Computed values

| compound | symmetry | case | functional | remark | result | expt. |
|---|---|---|---|---|---|---|
| tetragonal CuIn3P2Te2 | P-4m2 | - | r²SCAN + spin-orbit coupling | The undoped crystal's own electrons and holes change the coefficient by 10 μV/K or more up to 10¹⁹ per cm³ at 600 K and up to 10¹⁹ at 900 K, and the second set's often at heavier doping and lower temperature too. Those values, of which some even have their sign reversed, hang on the gap, and on giving electrons and holes the same relaxation time. r2SCAN usually makes a gap too narrow. HSE06 gives these bands a gap of 0.66 eV | intrinsic a-axis conductivity per unit relaxation time (σ_a/τ) at T = 300 K 0.012 ×10¹⁸ per Ω m s; intrinsic a-axis conductivity per unit relaxation time (σ_a/τ) at T = 600 K 0.28 ×10¹⁸ per Ω m s; intrinsic a-axis conductivity per unit relaxation time (σ_a/τ) at T = 900 K 1.0 ×10¹⁸ per Ω m s; intrinsic c-axis conductivity per unit relaxation time (σ_c/τ) at T = 300 K 0.0091 ×10¹⁸ per Ω m s; intrinsic c-axis conductivity per unit relaxation time (σ_c/τ) at T = 600 K 0.23 ×10¹⁸ per Ω m s; intrinsic c-axis conductivity per unit relaxation time (σ_c/τ) at T = 900 K 0.85 ×10¹⁸ per Ω m s | - |
| Rh(001) on MgCO3(10−14) (calcite structure) | - | - | r²SCAN+rVV10 | this method failed a lab check: a work of adhesion's change between two substrates | W_sep 0.830 J/m^2; adhesion energy W_ad (capped at twice the metal's surface energy) 0.830 J/m^2; contact angle θ 137 degrees | - |
| rhombohedral NaErS2(0001) on a trigonal CaMg2Bi2(0001) substrate | - | - | r²SCAN+rVV10 with HSE06 band edges | 4f levels left out | E_v(NaErS2) - E_v(CaMg2Bi2) -2.83 eV | - |
| monoclinic SrSnGeO5 | C2/c | n-type conduction | HSE06 + spin-orbit coupling | - | 900 K Seebeck coefficient when doped to 1e+18 carriers per cubic centimeter -501 uV/K; 900 K Seebeck coefficient when doped to 1e+19 carriers per cubic centimeter -306 uV/K; 900 K Seebeck coefficient when doped to 1e+20 carriers per cubic centimeter -130 uV/K | - |
| monoclinic Sr2Ag2IrO6 | C2/m | - | r²SCAN | - | heat of formation -1.44 eV per atom | - |
| h-boron nitride | - | [1-100] axis strained uniaxially by +1.5% | r²SCAN+rVV10 | doubtful | unit-cell edge length c 6.523 Å | unstrained BN (hexagonal, graphite-like, P63/mmc): a = 2.504, c = 6.674 Å |
| C3H3KO3 | P21/c | holes | HSE06 + spin-orbit coupling | The holes are so heavy that they may hop rather than move in bands, which the calculation assumes | 900 K Seebeck coefficient when doped to 1e+18 carriers per cubic centimeter 816 uV/K; 900 K Seebeck coefficient when doped to 1e+19 carriers per cubic centimeter 618 uV/K; 900 K Seebeck coefficient when doped to 1e+20 carriers per cubic centimeter 419 uV/K; 900 K Seebeck coefficient when doped to 1e+21 carriers per cubic centimeter 217 uV/K | - |
| tetragonal CaCrIn5 | P4/mmm | - | r²SCAN | - | heat of formation -0.22 eV per atom | - |
| beta-Li3PO4 | Pmn21 | interstitial O | r²SCAN with HSE06 band edges | - | zero-phonon line for hole capture in charge state -1 4.08 eV; structural relaxation energy after a defect of charge -1 captures a hole 2.89 eV; avg. phonon energy (h⁺ capture at q = -1) 35 meV; S (Huang–Rhys, lower bound) for h⁺ capture at q = -1 83.4; classical NMP hole-capture barrier (initial charge state -1) 0.12 eV; peak emission energy E_em for hole capture at charge -1 (if radiative) 1.19 eV | - |
| Zr3TiO8 | P-43m | - | PBEsol | doubtful | harmonic mean of the directional hole effective masses 2.269 m₀ | - |
| CaCrPa2O8 | Cmmm | - | r²SCAN | - | energy above hull (E_hull) 212 meV atom⁻¹; cohesive energy (E_coh) 6.67 eV per atom; density ρ 6.92 g/cm3; formation energy with SOC -3.266 eV per atom | - |
| orthorhombic SmBS3 | Pna21 | - | r²SCAN | - | elastic stiffness constant C44 42.8 GPa; elastic stiffness constant C55 39.8 GPa; elastic stiffness constant C66 33.4 GPa | - |
| antifluorite magnesium stannide | - | - | HSE06 | - | shear modulus (isotropic average) 34.5 GPa; tensile modulus (isotropic) 82.9 GPa; isotropic Poisson ratio ν 0.200; elastic modulus C11 86.5 GPa; elastic modulus C12 25.9 GPa; elastic modulus C13 25.9 GPa | shear modulus 34.2 GPa (Voigt average from measured stiffnesses), C11 82.4 GPa, C12 20.8 GPa (sound velocities) |
| triclinic Mg2In5Ga2 | P-1 | - | r²SCAN | - | avg. Bader vol. (Mg) 8.2 Å³; avg. Bader vol. (In) 28.8 Å³; avg. Bader vol. (Ga) 26.6 Å³ | - |
| MgGa2Te4 | I-4 | at 300 K | r²SCAN+rVV10 | - | upper cut-off frequency enclosing 50% of the integrated spectral thermal conductivity κ(ω) 31 cm⁻¹; upper cut-off frequency enclosing 90% of the integrated spectral thermal conductivity κ(ω) 69 cm⁻¹ | - |
| Ho2O2Se | P-3m1 | - | r²SCAN | - | Ho c-axis RMS displacement at 298 K 0.063 Å; u_rms,⊥c(Ho, 298 K) 0.063 Å; O c-axis RMS displacement at 298 K 0.071 Å; u_rms,⊥c(O, 298 K) 0.075 Å; Se c-axis RMS displacement at 298 K 0.066 Å; u_rms,⊥c(Se, 298 K) 0.073 Å | - |